Na5Os3O12 (sodium osmium oxide) (space group P31m, no. 157) | r²SCAN | E_hull 16 meV atom⁻¹ | E_coh 4.65 eV atom⁻¹ | total DOS at the Fermi energy 0.18 per eV per atom | γ_band 8.6 mJ/(mol K²) | ρ 5.93 g/cc | E_form (SOC) -1.465 eV atom⁻¹
BaPtGaAl2 intermetallic (space group I4mm, no. 107) | r²SCAN | E_hull 73 meV atom⁻¹ | E_coh 4.29 eV atom⁻¹ | total DOS at the Fermi energy 0.40 per eV per atom | γ_band 4.75 mJ/(mol K²) | ρ 6.96 g/cc | E_form (SOC) -0.729 eV atom⁻¹
CoFeLaAsN (space group Cmc21, no. 36) | PBEsol+DMFT | γel 26.685 mJ/(mol K²)
Ca3STe2 (space group P-3m1, no. 164) | GGA-PBEsol | entropy S at T = 298.15 K 219.90 J/(mol K)
CoAsP (space group Pmn21) | r²SCAN | E_hull 55 meV atom⁻¹ | E_coh 4.02 eV atom⁻¹ | total DOS at the Fermi energy 0.27 per eV per atom | γ_band 1.89 mJ/(mol K²) | ρ 6.45 g/cc
Y2HfPt4Ga3 intermetallic (space group P-4m2, no. 115) | r²SCAN | E_hull 93 meV atom⁻¹ | E_coh 5.64 eV atom⁻¹ | total DOS at the Fermi energy 0.63 per eV per atom | γ_band 14.8 mJ/(mol K²) | ρ 11.79 g/cc | E_form (SOC) -1.050 eV atom⁻¹
Pt4La2GeP3 (space group P-4m2, no. 115) | r²SCAN | E_hull 93 meV atom⁻¹ | E_coh 5.55 eV atom⁻¹ | total DOS at the Fermi energy 0.35 per eV per atom | γ_band 8.2 mJ/(mol K²) | ρ 11.08 g/cc | E_form (SOC) -1.076 eV atom⁻¹
Ca4CuGa3 (space group Pmm2) | r²SCAN | E_hull 28 meV atom⁻¹ | E_coh 3.01 eV atom⁻¹ | total DOS at the Fermi energy 0.56 per eV per atom | γ_band 10.64 mJ/(mol K²) | ρ 3.51 g/cc
VTe3 (vanadium telluride) (space group P21/m, no. 11) | PBEsol+DMFT | γel 18.744 mJ/(mol K²)
CrYOTe2 (space group C2/m, no. 12) | r²SCAN | E_hull 118 meV atom⁻¹ | E_coh 4.74 eV atom⁻¹ | total DOS at the Fermi energy 0.23 per eV per atom | γ_band 2.70 mJ/(mol K²) | ρ 6.33 g/cc | E_form (SOC) -1.735 eV atom⁻¹
dinickel boride (Ni2B) (space group I4/mcm, no. 140), pressure: 8 GPa | PBEsol+DMFT | γel 5.283 mJ/(mol K²)
fischesserite (AuAg3Se2) | r²SCAN | phonon entropy Sph(50 K) 70.8 J/(mol K) | phonon entropy Sph(100 K) 147.6 J/(mol K) | phonon entropy Sph(200 K) 241.8 J/(mol K) | phonon entropy Sph(298 K) 300.0 J/(mol K) | phonon entropy Sph(600 K) 403.2 J/(mol K) | phonon entropy Sph(1000 K) 479.4 J/(mol K) [observed: standard entropy 290.8 J/(mol K) (powder, 298.15 K, EMF of solid-state galvanic cells)]
3R-calcium digermanide (CaGe2) (space group R-3m, no. 166) | r²SCAN | phonon entropy Sph(50 K) 8.7 J/(mol K) | phonon entropy Sph(100 K) 32.1 J/(mol K) | phonon entropy Sph(200 K) 72.3 J/(mol K) | phonon entropy Sph(298 K) 99.9 J/(mol K) | phonon entropy Sph(600 K) 150.6 J/(mol K) | phonon entropy Sph(1000 K) 188.4 J/(mol K)
Ba2AgAs (space group R-3m) | PET-OMAD-S (machine-learned potential) | lowest zone-centre optic mode frequency (negative when imaginary) 56.41 cm⁻¹ | mean linear thermal expansivity at 300 K 3.892 ppm/K | macroscopic Grüneisen parameter at 300 K 0.251 | Cp (300 K) 98.52 J/(mol K) | entropy S at T = 298.15 K 210.68 J/(mol K)
Ca3Ga2N4 (space group C2/m) | r²SCAN | CV at 50 K 20.7 J/(mol K) | CV at 100 K 72.9 J/(mol K) | CV at 200 K 146.7 J/(mol K) | CV at 298 K 180.0 J/(mol K) | CV at 600 K 211.5 J/(mol K) | CV at 1000 K 219.6 J/(mol K)
GaAl2P3 (gallium aluminum phosphide) (space group C2221, no. 20) | GGA-PBEsol | lowest zone-centre optic mode frequency (negative when imaginary) 96.50 cm⁻¹ | mean linear thermal expansivity at 300 K 3.462 ppm/K | macroscopic Grüneisen parameter at 300 K 0.523 | Cp (300 K) 126.36 J/(mol K) | entropy S at T = 298.15 K 137.28 J/(mol K)
Ca2LaInSe4 (calcium lanthanum indium selenide) (space group P2/m, no. 10) | r2SCAN+rVV10 | CV at 50 K 88.0 J/(mol K) | CV at 100 K 154.4 J/(mol K) | CV at 200 K 186.4 J/(mol K) | CV at 298 K 193.6 J/(mol K) | CV at 600 K 197.6 J/(mol K) | CV at 1000 K 199.2 J/(mol K)
ScHf2P (space group Cmcm) | r²SCAN | E_hull 51 meV atom⁻¹ | E_coh 5.86 eV atom⁻¹ | total DOS at the Fermi energy 0.50 per eV per atom | γ_band 4.68 mJ/(mol K²) | ρ 9.19 g/cc | E_form (SOC) -0.830 eV atom⁻¹
Ti3InBi5 (space group P6/mmm) | r2SCAN+rVV10 | E_hull 91 meV atom⁻¹ | E_coh 3.47 eV atom⁻¹ | total DOS at the Fermi energy 0.62 per eV per atom | γ_band 13.23 mJ/(mol K²) | ρ 8.59 g/cc | E_form (SOC) -0.105 eV atom⁻¹
SrCo2As2O8 (space group P-1, no. 2) | r2SCAN+U | phonon entropy Sph(50 K) 22 J/(mol K) | phonon entropy Sph(100 K) 75 J/(mol K) | phonon entropy Sph(200 K) 185 J/(mol K) | phonon entropy Sph(298 K) 273 J/(mol K) | phonon entropy Sph(600 K) 464 J/(mol K) | phonon entropy Sph(1000 K) 620 J/(mol K)
Ti2NbSiGe5 (space group C2), at 8 GPa | PBEsol+DMFT | γel 7.047 mJ/(mol K²)
glassy Ge23Te38Se39 | r2SCAN+rVV10 (remark: a learned potential made the glass) | vibrational contribution to the entropy at 300 K 5.33 k_B per atom | zero-point energy 24.0 meV atom⁻¹
CuAlGe (copper aluminum germanide) (space group F-43m, no. 216) | r²SCAN | E_hull 89 meV atom⁻¹ | E_coh 3.86 eV atom⁻¹ | total DOS at the Fermi energy 0.23 per eV per atom | γ_band 1.62 mJ/(mol K²) | ρ 5.71 g/cc
In2AsP (space group P-4m2, no. 115) | harmonic phonons in HSE06 (as a correction to r2SCAN's) | vibrational entropy at 298 K (HSE06) 138.4 J/(mol K) | HSE06 harmonic constant-volume heat capacity CV at 298 K 92.4 J/(mol K) | upper edge divided by lower edge of the lowest-frequency gap in the HSE06 phonon spectrum (set to 1 without a gap) 1.16 | highest Γ-point phonon frequency without LO-TO splitting (HSE06) 302 cm⁻¹ | largest imaginary phonon frequency (HSE06, given as negative, 0 if none) 0 cm⁻¹ | HSE06 frequency of the softest zone-centre optic mode (negative when imaginary) 64 cm⁻¹